{"compound": "Fe5Si2B", "space_group": "I4/mcm", "method": "r²SCAN", "volume [Å³/atom]": 10.5}
{"compound": "ruthenium monoaluminide", "space_group": "P2/m", "method": "r²SCAN", "volume [Å³/atom]": 13.3, "measured": "RuAl (Pm-3m): volume 13.39 Å³/atom (diffraction)"}
{"compound": "Hf5Mo4", "space_group": "P-3m1", "method": "HISS", "volume [Å³/atom]": 19.0}
{"compound": "sodium bismuth disulfide", "space_group": "R3m", "method": "r²SCAN", "volume [Å³/atom]": 24.4}
{"compound": "GeSiN2S", "space_group": "C2", "method": "r2SCAN+rVV10", "volume [Å³/atom]": 14.6}
{"compound": "Sr6Pd2PtN", "space_group": "P21/c", "method": "r²SCAN", "volume [Å³/atom]": 29.6}
{"compound": "La2IrIn8", "space_group": "P4/mmm", "method": "GGA-PBEsol", "volume [Å³/atom]": 24.5, "measured": "volume 24.79 Å³/atom (293 K, diffraction)"}
{"compound": "NaHgAsO4", "space_group": "Cmcm", "method": "r²SCAN", "volume [Å³/atom]": 13.8}
{"compound": "V4ZnC2Sb", "space_group": "P-6m2", "method": "r²SCAN", "volume [Å³/atom]": 12.8}
{"compound": "RhPdAl2", "space_group": "P4/mmm", "method": "r²SCAN", "volume [Å³/atom]": 13.7}
{"compound": "Cu10Zn8InSn", "space_group": "I4/mmm", "method": "GGA-PBEsol", "volume [Å³/atom]": 13.2}
{"compound": "FeCoRhIr", "space_group": "Pmmm", "method": "r²SCAN", "volume [Å³/atom]": 13.0}
{"compound": "NaLaNiCuAs2", "space_group": "P-6m2", "system": "superlattice with a 2 + 2 repeat", "method": "SevenNet-l3i5 (machine-learned potential)", "volume [Å³/atom]": 20.4}
{"compound": "NiZnSi6N6", "space_group": "Fm-3m", "method": "HSE", "volume [Å³/atom]": 28.9}
{"compound": "Tl3Bi2CrTe6", "space_group": "C2/m", "method": "r2SCAN+rVV10", "volume [Å³/atom]": 32.6}
{"compound": "Mn2FeGa", "space_group": "F-43m", "system": "-2% biaxial strain in the (001) plane", "method": "HSE12", "remark": "doubtful", "volume [Å³/atom]": 15.6}
{"compound": "Pb3MgSe2Te2", "space_group": "R3m", "method": "r²SCAN", "volume [Å³/atom]": 29.9}
{"compound": "KNa2YCl6", "space_group": "R3", "system": "+1.5% biaxial strain in the (0001) plane", "method": "MACE-MPA-0 (machine-learned potential)", "volume [Å³/atom]": 30.1}
{"compound": "La3PtGa10", "space_group": "Pmmm", "method": "r²SCAN", "volume [Å³/atom]": 21.0}
{"compound": "Pb8Bi", "space_group": "I4/mmm", "method": "r²SCAN", "volume [Å³/atom]": 31.3}
{"compound": "Hg6TeS5", "space_group": "P1", "method": "PET-OMAD-S+D3(BJ) (machine-learned potential)", "volume [Å³/atom]": 22.6}
{"compound": "Pb3Sn2S4Se", "space_group": "R3m", "system": "(0001) biaxial strain, ε = -0.8%", "method": "PET-OMAD-S (machine-learned potential)", "volume [Å³/atom]": 25.2}
{"compound": "Ti3Rh2Cu2Al", "space_group": "Pmm2", "system": "(001) biaxial strain, ε = +2.4%", "method": "MACE-MPA-0 (machine-learned potential)", "volume [Å³/atom]": 14.9}
{"compound": "FeCo4Pd", "space_group": "P6/mmm", "method": "EAM (force field)", "volume [Å³/atom]": 12.0}